## LiTmS2 (#166)
PBE results
shear modulus: 30 GPa
tensile modulus: 76 GPa

## laitakarite (Bi4Se3)
HSE06 results
calculated band gap: 0.00 eV

## GaN
GFN1-xTB (tight binding) results
compression modulus: 98 GPa
experiment: bulk modulus 210 GPa (isotropic average of measured elastic constants)

## Sc2Os6C (Fm-3m), wavelength: 633, thickness: 10
r2SCAN results
lowest plasma energy Ep over electric-field directions: 4.65 eV
reflectance at 633 nm: 54 %
plasmonic FOM (−Re ε/Im ε) at 633 nm: 0.31
lightness in CIE L*a*b* colour space: 72
a* (redness/greenness): 11
CIE 1976 colour parameter b*: -4